Computed values

orthorhombic Na2CaCuBr5 (Cmc21) by r2SCAN+rVV10 => formation energy from the elements -1.61 eV atom⁻¹
ScAgGa (P-6m2) by r²SCAN => formation energy from the elements -0.48 eV atom⁻¹
trigonal CsAu3S2 (P-3m1) by HSE06 => formation energy from the elements -0.57 eV atom⁻¹
Rb2AuBr (Cmcm) by HSE06 => formation energy from the elements -1.07 eV atom⁻¹
TiMnFe4 (F-43m) by r²SCAN (remark: doubtful) => formation energy from the elements -0.13 eV atom⁻¹
YCo2B2 (P-1) by r²SCAN => formation energy from the elements -0.48 eV atom⁻¹
orthorhombic Ba2CaPt2 (Immm) by r²SCAN => formation energy from the elements -0.74 eV atom⁻¹
tetragonal HfTi5Mn4 (P4/mmm) by r²SCAN => formation energy from the elements -0.06 eV atom⁻¹
Rh2IrCu (P4/mmm) by r²SCAN => formation energy from the elements 0.01 eV atom⁻¹
orthorhombic La2Al3 (Fdd2) by r²SCAN => formation energy from the elements -0.44 eV atom⁻¹
orthorhombic Ca2RhCuIn (Imm2) by r²SCAN => formation energy from the elements -0.43 eV atom⁻¹
rhombohedral copper indium sulfide (R3m) by r²SCAN => formation energy from the elements -0.59 eV atom⁻¹ [measured: CuInS2 (I-42d): formation enthalpy = -221.7 kJ/mol, or -0.5744 eV/atom]
triclinic C13H7Cl3O2 (P-1) by r2SCAN+rVV10 => formation energy from the elements -0.17 eV atom⁻¹
YPt2B2C (I4/mmm) by LDA (remark: doubtful: it includes the strain energy of another functional's geometry) => formation energy from the elements -0.64 eV atom⁻¹
perovskite lutetium chromite by r2SCAN+U => formation energy from the elements -3.19 eV atom⁻¹
ZrSnSe4 (C2/m) by LDA (remark: doubtful: it includes the strain energy of another functional's geometry) => formation energy from the elements -0.80 eV atom⁻¹
Fe5CoAl3Si3 (Imm2) by r²SCAN => formation energy from the elements -0.32 eV atom⁻¹
rhombohedral CmCoH6 (R-3m) by r²SCAN => formation energy from the elements -0.38 eV atom⁻¹
orthorhombic Ca2Ni2Ag (Immm) by r²SCAN => formation energy from the elements -0.12 eV atom⁻¹
monoclinic Sr4CaMg (C2/c) by r²SCAN => formation energy from the elements 0.04 eV atom⁻¹
KCu3S2 (C2/m) by r2SCAN-L => formation energy from the elements -0.55 eV atom⁻¹
tetragonal BaSr2Zn3 (P4/mmm) by r²SCAN => formation energy from the elements -0.16 eV atom⁻¹
Pd2Au3In8 (Cmmm) by PET-OMat-S (machine-learned potential) => formation energy from the elements -0.29 eV atom⁻¹
tetragonal LaCuGeN (P4/nmm) by r²SCAN => formation energy from the elements -0.86 eV atom⁻¹
orthorhombic IrRuPtNiSi4 (Ima2) by GGA-PBEsol => formation energy from the elements -0.60 eV atom⁻¹
InGeSe (R-3m) by HSE06 => formation energy from the elements -0.42 eV atom⁻¹
Ca2MgPd (P4/mmm) by r²SCAN => formation energy from the elements -0.37 eV atom⁻¹
tetragonal Ca4CdTe5 (I4/mmm) by PET-OMAD-S (machine-learned potential) => formation energy from the elements -1.36 eV atom⁻¹
rhombohedral MnRh2Al4 (R-3m) by LDA (remark: doubtful: it includes the strain energy of another functional's geometry) => formation energy from the elements -0.68 eV atom⁻¹
hexagonal FeGa2Al6 (P-62m) by r²SCAN => formation energy from the elements -0.05 eV atom⁻¹
alpha-AgGaO2 (R-3m) by r2SCAN+D4 (remark: doubtful: it includes the strain energy of another functional's geometry) => formation energy from the elements -1.49 eV atom⁻¹
monoclinic C12H8Cl2N2 (P21/c) by r2SCAN+rVV10 => formation energy from the elements 0.04 eV atom⁻¹